DFT results

## AlTi2C MAX phase (space group P63/mmc)
PBEsol+DMFT at 600 K with a fixed double counting, paramagnetic results
paramagnetic DMFT band gap: 0.0 eV
correlation-induced mass enhancement calculated with DMFT: 1.12
DMFT electronic specific heat coefficient per formula unit: 3.4 mJ/(mol K²)
instantaneous local moment (DFT+DMFT): 1.557 Bohr magnetons
long-time local moment from DMFT: 0.09 Bohr magnetons
experiment: band gap 0 eV (MAX phase, a metal, no gap), Sommerfeld coefficient 4.6 mJ/(mol K²) (MAX phase, low-temperature heat capacity)

## CoYGe (space group P-62m)
PBEsol+DMFT at 600 K with a fixed double counting, paramagnetic results
paramagnetic DMFT band gap: 0.0 eV
correlation-induced mass enhancement calculated with DMFT: 2.10
DMFT electronic specific heat coefficient per formula unit: 9.7 mJ/(mol K²)
max. local √⟨m_z²⟩ (DMFT): 1.59 Bohr magnetons
largest persistent on-site moment along one axis in the paramagnetic DMFT solution: 0.70 Bohr magnetons
experiment: CoYGe (Pnma): band gap 0 eV (a metal, no gap), Sommerfeld coefficient 6.6 mJ/(mol K²) (below 10 K, from the specific heat, on a single crystal)

## 1T-CoSe2, double counting: fixed, kelvin: 600
PBEsol+DMFT at 600 K with a fixed double counting, paramagnetic results
paramagnetic DMFT band gap: 0.0 eV
correlation-induced mass enhancement calculated with DMFT: 1.20
DMFT electronic specific heat coefficient per formula unit: 4.7 mJ/(mol K²)
largest persistent on-site moment along one axis in the paramagnetic DMFT solution: 0.10 Bohr magnetons
max. local √⟨m_z²⟩ (DMFT): 1.36 Bohr magnetons
experiment: CoSe2 (phase not stated): Sommerfeld coefficient 11.01 mJ/(mol K²) (polycrystal); CoSe2 (pyrite, Pa-3): band gap 0 eV (a metal, no gap)

## 4Ha-NbSe2
r2SCAN+DMFT at 600 K with a fixed double counting, paramagnetic results
paramagnetic DMFT band gap: 0.0 eV
correlation-induced mass enhancement calculated with DMFT: 1.22
DMFT electronic specific heat coefficient per formula unit: 8.4 mJ/(mol K²)
max. local √⟨m_z²⟩ (DMFT): 1.69 Bohr magnetons
largest persistent on-site moment along one axis in the paramagnetic DMFT solution: 0.30 Bohr magnetons
experiment: band gap 0 eV (a metal, no gap); NbSe2 (P63/mmc): Sommerfeld coefficient 20.49 mJ/(mol K²)

## tetragonal Mn2B, double counting: fixed, bands: pbesol, kelvin: 600
PBEsol+DMFT at 600 K with a fixed double counting, paramagnetic results
paramagnetic DMFT band gap: 0.0 eV
correlation-induced mass enhancement calculated with DMFT: 1.75
DMFT electronic specific heat coefficient per formula unit: 10.3 mJ/(mol K²)
largest persistent on-site moment along one axis in the paramagnetic DMFT solution: 0.61 Bohr magnetons
max. local √⟨m_z²⟩ (DMFT): 2.10 Bohr magnetons
experiment: Mn2B (phase not stated): band gap 0 eV (a metal, no gap), Sommerfeld coefficient 13.761 mJ/(mol K²)

## VSrO3 (space group P63/mmc), double counting: following, bands: pbesol, kelvin: 600
PBEsol+DMFT at 600 K, paramagnetic results
paramagnetic DMFT band gap: 0.0 eV
correlation-induced mass enhancement calculated with DMFT: 1.77
DMFT electronic specific heat coefficient per formula unit: 13.1 mJ/(mol K²)
largest persistent on-site moment along one axis in the paramagnetic DMFT solution: 0.52 Bohr magnetons
max. local √⟨m_z²⟩ (DMFT): 1.58 Bohr magnetons
experiment: VSrO3 (Pm-3m): Sommerfeld coefficient 8.2 mJ/(mol K²) (from about 0.5 to 20 K, by heat-pulse calorimetry, on a polycrystal)

## Cr2GeC MAX phase (space group P63/mmc), double counting: fixed, bands: pbesol, kelvin: 600
PBEsol+DMFT at 600 K with a fixed double counting, paramagnetic results
paramagnetic DMFT band gap: 0.0 eV
correlation-induced mass enhancement calculated with DMFT: 1.80
DMFT electronic specific heat coefficient per formula unit: 17.5 mJ/(mol K²)
largest persistent on-site moment along one axis in the paramagnetic DMFT solution: 0.80 Bohr magnetons
max. local √⟨m_z²⟩ (DMFT): 2.11 Bohr magnetons
experiment: Cr2GeC (Cr2AlC type, P63/mmc): band gap 0 eV (a metal, no gap), Sommerfeld coefficient 26.12 mJ/(mol K²) (specific heat)

## C54 TiSi2
r2SCAN+DMFT at 600 K with a fixed double counting, paramagnetic results
paramagnetic DMFT band gap: 0.0 eV
correlation-induced mass enhancement calculated with DMFT: 1.10
DMFT electronic specific heat coefficient per formula unit: 2.6 mJ/(mol K²)
max. local √⟨m_z²⟩ (DMFT): 1.63 Bohr magnetons
largest persistent on-site moment along one axis in the paramagnetic DMFT solution: 0.03 Bohr magnetons
experiment: band gap 0 eV (a metal, no gap), Sommerfeld coefficient 3.36 mJ/(mol K²) (from 1.6 to 22 K, from the heat capacity, on a single crystal)

## V2CAs MAX phase
PBEsol+DMFT at 600 K with a fixed double counting, paramagnetic results
paramagnetic DMFT band gap: 0.0 eV
correlation-induced mass enhancement calculated with DMFT: 1.23
DMFT electronic specific heat coefficient per formula unit: 8.5 mJ/(mol K²)
max. local √⟨m_z²⟩ (DMFT): 1.79 Bohr magnetons
largest persistent on-site moment along one axis in the paramagnetic DMFT solution: 0.14 Bohr magnetons
experiment: band gap 0 eV (MAX phase, a metal, no gap), Sommerfeld coefficient 11.68 mJ/(mol K²) (MAX phase, low-temperature heat capacity)

## Mo2C (space group P-31m)
r2SCAN+DMFT at 600 K with a fixed double counting, paramagnetic results
paramagnetic DMFT band gap: 0.0 eV
correlation-induced mass enhancement calculated with DMFT: 1.11
DMFT electronic specific heat coefficient per formula unit: 5.2 mJ/(mol K²)
instantaneous local moment (DFT+DMFT): 1.742 Bohr magnetons
long-time local moment from DMFT: 0.07 Bohr magnetons
experiment: Mo2C (hexagonal, L'3 type, P63/mmc): band gap 0 eV (a metal, no gap); Mo2C (α-Mo2C, orthorhombic, carbon ordered, Pbcn): Sommerfeld coefficient 6.81 mJ/(mol K²)

## ThCr2Si2-type BaCo2As2 (space group I4/mmm)
PBEsol+DMFT at 600 K with a fixed double counting, paramagnetic results
paramagnetic DMFT band gap: 0.0 eV
correlation-induced mass enhancement calculated with DMFT: 1.51
DMFT electronic specific heat coefficient per formula unit: 26.3 mJ/(mol K²)
max. local √⟨m_z²⟩ (DMFT): 1.46 Bohr magnetons
largest persistent on-site moment along one axis in the paramagnetic DMFT solution: 0.33 Bohr magnetons
experiment: band gap 0 eV (metallic, no gap), Sommerfeld coefficient 44.4 mJ/(mol K²) (below 10 K, by relaxation calorimetry, on a single crystal)

## B20 CoSi (space group P213), double counting: fixed, bands: r2scan, kelvin: 600
r2SCAN+DMFT at 600 K with a fixed double counting, paramagnetic results
paramagnetic DMFT band gap: 0.0 eV
correlation-induced mass enhancement calculated with DMFT: 1.27
DMFT electronic specific heat coefficient per formula unit: 0.9 mJ/(mol K²)
largest persistent on-site moment along one axis in the paramagnetic DMFT solution: 0.06 Bohr magnetons
experiment: CoSi (P213): Sommerfeld coefficient 1 mJ/(mol K²) (at a low temperature, from the heat capacity, on a single crystal)

## Co2B (space group I4/mcm), double counting: fixed, bands: pbesol, kelvin: 600
PBEsol+DMFT at 600 K with a fixed double counting, paramagnetic results
paramagnetic DMFT band gap: 0.0 eV
correlation-induced mass enhancement calculated with DMFT: 1.79
DMFT electronic specific heat coefficient per formula unit: 32.9 mJ/(mol K²)
largest persistent on-site moment along one axis in the paramagnetic DMFT solution: 0.46 Bohr magnetons
max. local √⟨m_z²⟩ (DMFT): 1.49 Bohr magnetons
experiment: Co2B (I4/mcm): band gap 0 eV (a metal, no gap), Sommerfeld coefficient 13.401 mJ/(mol K²)

## C15 Co2Nb (space group Fd-3m), double counting: fixed, bands: r2scan, kelvin: 600
r2SCAN+DMFT at 600 K with a fixed double counting, paramagnetic results
paramagnetic DMFT band gap: 0.0 eV
correlation-induced mass enhancement calculated with DMFT: 1.30
DMFT electronic specific heat coefficient per formula unit: 12.6 mJ/(mol K²)
largest persistent on-site moment along one axis in the paramagnetic DMFT solution: 0.20 Bohr magnetons
max. local √⟨m_z²⟩ (DMFT): 1.74 Bohr magnetons
experiment: Co2Nb (MgCu2 type, Fd-3m): band gap 0 eV (a metal, no gap), Sommerfeld coefficient 18.9 mJ/(mol K²)

## CeFe2Al10 (space group Cmcm)
r2SCAN+DMFT at 600 K with a fixed double counting and no 4f levels on trivalent Ce, paramagnetic results
paramagnetic DMFT band gap: 0.0 eV
instantaneous local moment (DFT+DMFT): 1.651 Bohr magnetons
correlation-induced mass enhancement calculated with DMFT: 1.16
long-time local moment from DMFT: 0.16 Bohr magnetons
DMFT electronic specific heat coefficient per formula unit: 10.2 mJ/(mol K²)
experiment: Sommerfeld coefficient 14 mJ/(mol K²) (towards 0 K, from the heat capacity, on a polycrystal); CeFe2Al10 (phase not stated): optical gap 0.06 eV (single crystal, 10 K, c-f hybridization gap, from shoulder or peak in optical conductivity, approximate, polarized optical reflectivity)

## CuFe2Ge2 (space group Pmma)
PBEsol+DMFT at 600 K with a fixed double counting, paramagnetic results
paramagnetic DMFT band gap: 0.0 eV
correlation-induced mass enhancement calculated with DMFT: 2.14
DMFT electronic specific heat coefficient per formula unit: 25.5 mJ/(mol K²)
max. local √⟨m_z²⟩ (DMFT): 1.98 Bohr magnetons
long-time local moment from DMFT: 1.03 Bohr magnetons
experiment: band gap 0 eV (a metal, no gap), Sommerfeld coefficient 25.2 mJ/(mol K²) (at a low temperature, from the heat capacity, on a polycrystal)

## D019 InNi3
PBEsol+DMFT at 600 K with a fixed double counting, paramagnetic results
paramagnetic DMFT band gap: 0.0 eV
correlation-induced mass enhancement calculated with DMFT: 1.78
DMFT electronic specific heat coefficient per formula unit: 27.1 mJ/(mol K²)
max. local √⟨m_z²⟩ (DMFT): 1.00 Bohr magnetons
largest persistent on-site moment along one axis in the paramagnetic DMFT solution: 0.17 Bohr magnetons
experiment: band gap 0 eV (a metal, no gap), Sommerfeld coefficient 51.6 mJ/(mol K²) (with the phonons' share taken from Ni₃Sn, at a low temperature, from the heat capacity, on a sintered polycrystal)

## Fe2CaAs2 (space group I4/mmm)
PBEsol+DMFT at 600 K with a fixed double counting, paramagnetic results
paramagnetic DMFT band gap: 0.0 eV
correlation-induced mass enhancement calculated with DMFT: 2.72
DMFT electronic specific heat coefficient per formula unit: 35.3 mJ/(mol K²)
max. local √⟨m_z²⟩ (DMFT): 2.17 Bohr magnetons
largest persistent on-site moment along one axis in the paramagnetic DMFT solution: 1.32 Bohr magnetons
experiment: Sommerfeld coefficient 5.4 mJ/(mol K²) (single crystal, relaxation calorimetry)

## Rh2CuSe4 (space group Fd-3m)
PBEsol+DMFT at 600 K with a fixed double counting, paramagnetic results
paramagnetic DMFT band gap: 0.0 eV
correlation-induced mass enhancement calculated with DMFT: 1.00
DMFT electronic specific heat coefficient per formula unit: 13.1 mJ/(mol K²)
max. local √⟨m_z²⟩ (DMFT): 1.19 Bohr magnetons
largest persistent on-site moment along one axis in the paramagnetic DMFT solution: 0.10 Bohr magnetons
experiment: band gap 0 eV (spinel, a metal, no gap), Sommerfeld coefficient 21.07 mJ/(mol K²) (at up to 6 K, from the heat capacity, on a polycrystal)

## rock-salt TiC
r2SCAN+DMFT at 600 K with a fixed double counting, paramagnetic results
paramagnetic DMFT band gap: 0.0 eV
correlation-induced mass enhancement calculated with DMFT: 1.04
DMFT electronic specific heat coefficient per formula unit: 0.6 mJ/(mol K²)
max. local √⟨m_z²⟩ (DMFT): 1.47 Bohr magnetons
largest persistent on-site moment along one axis in the paramagnetic DMFT solution: 0.00 Bohr magnetons
experiment: Sommerfeld coefficient 0.51 mJ/(mol K²) (B1 (NaCl type))

## ReB2-type MnB2, double counting: fixed, bands: r2scan, kelvin: 600
r2SCAN+DMFT at 600 K with a fixed double counting, paramagnetic results
paramagnetic DMFT band gap: 0.0 eV
correlation-induced mass enhancement calculated with DMFT: 1.32
DMFT electronic specific heat coefficient per formula unit: 2.7 mJ/(mol K²)
largest persistent on-site moment along one axis in the paramagnetic DMFT solution: 0.14 Bohr magnetons
max. local √⟨m_z²⟩ (DMFT): 1.83 Bohr magnetons
experiment: MnB2 (P6/mmm): band gap 0 eV (a metal, no gap), Sommerfeld coefficient 2.799 mJ/(mol K²)

## FeSc6Te2 (space group P-62m), double counting: fixed, kelvin: 600
PBEsol+DMFT at 600 K with a fixed double counting, paramagnetic results
paramagnetic DMFT band gap: 0.0 eV
correlation-induced mass enhancement calculated with DMFT: 1.10
DMFT electronic specific heat coefficient per formula unit: 24.7 mJ/(mol K²)
largest persistent on-site moment along one axis in the paramagnetic DMFT solution: 0.40 Bohr magnetons
max. local √⟨m_z²⟩ (DMFT): 1.87 Bohr magnetons
experiment: FeSc6Te2 (P-62m): band gap 0 eV (a metal, no gap), Sommerfeld coefficient 72.99 mJ/(mol K²) (from 1.9 to 3.5 K, from the heat capacity, on a polycrystal)

## W2B (space group I4/mcm)
PBEsol+DMFT at 600 K with a fixed double counting, paramagnetic results
paramagnetic DMFT band gap: 0.0 eV
correlation-induced mass enhancement calculated with DMFT: 1.08
DMFT electronic specific heat coefficient per formula unit: 4.5 mJ/(mol K²)
instantaneous local moment (DFT+DMFT): 1.701 Bohr magnetons
long-time local moment from DMFT: 0.05 Bohr magnetons
experiment: band gap 0 eV (a metal, no gap), Sommerfeld coefficient 5.19 mJ/(mol K²)

## NbN (space group Fm-3m)
PBEsol+DMFT at 600 K with a fixed double counting, paramagnetic results
paramagnetic DMFT band gap: 0.0 eV
correlation-induced mass enhancement calculated with DMFT: 1.12
DMFT electronic specific heat coefficient per formula unit: 2.4 mJ/(mol K²)
max. local √⟨m_z²⟩ (DMFT): 1.60 Bohr magnetons
largest persistent on-site moment along one axis in the paramagnetic DMFT solution: 0.09 Bohr magnetons
experiment: band gap 0 eV (δ, cubic, a metal, no gap); NbN (phase not stated): Sommerfeld coefficient 2.6 mJ/(mol K²) (low-temperature specific heat)

## Ti2AlN (space group P63/mmc)
PBEsol+DMFT at 600 K with a fixed double counting, paramagnetic results
paramagnetic DMFT band gap: 0.0 eV
correlation-induced mass enhancement calculated with DMFT: 1.16
DMFT electronic specific heat coefficient per formula unit: 5.2 mJ/(mol K²)
max. local √⟨m_z²⟩ (DMFT): 1.55 Bohr magnetons
largest persistent on-site moment along one axis in the paramagnetic DMFT solution: 0.07 Bohr magnetons
experiment: band gap 0 eV (MAX phase, a metal, no gap), Sommerfeld coefficient 5.92 mJ/(mol K²) (MAX phase, low-temperature heat capacity)

## Nb5Se4 (space group I4/m)
r2SCAN+DMFT at 600 K with a fixed double counting, paramagnetic results
paramagnetic DMFT band gap: 0.0 eV
correlation-induced mass enhancement calculated with DMFT: 1.12
DMFT electronic specific heat coefficient per formula unit: 12.2 mJ/(mol K²)
max. local √⟨m_z²⟩ (DMFT): 1.68 Bohr magnetons
largest persistent on-site moment along one axis in the paramagnetic DMFT solution: 0.12 Bohr magnetons
experiment: band gap 0 eV (a metal, no gap), Sommerfeld coefficient 18.09 mJ/(mol K²) (at a low temperature, by heat capacity, on a polycrystal)

## hexagonal FeGe (space group P6/mmm), double counting: fixed, bands: pbesol, kelvin: 300
PBEsol+DMFT at 300 K with a fixed double counting, paramagnetic results
paramagnetic DMFT band gap: 0.0 eV
correlation-induced mass enhancement calculated with DMFT: 4.11
DMFT electronic specific heat coefficient per formula unit: 70.0 mJ/(mol K²)
largest persistent on-site moment along one axis in the paramagnetic DMFT solution: 1.06 Bohr magnetons
max. local √⟨m_z²⟩ (DMFT): 2.01 Bohr magnetons
experiment: band gap 0 eV (hexagonal kagome (CoSn type), metallic, no gap); FeGe (P213): Sommerfeld coefficient 10.6 mJ/(mol K²) (at low temperatures, from the heat capacity, on single crystals)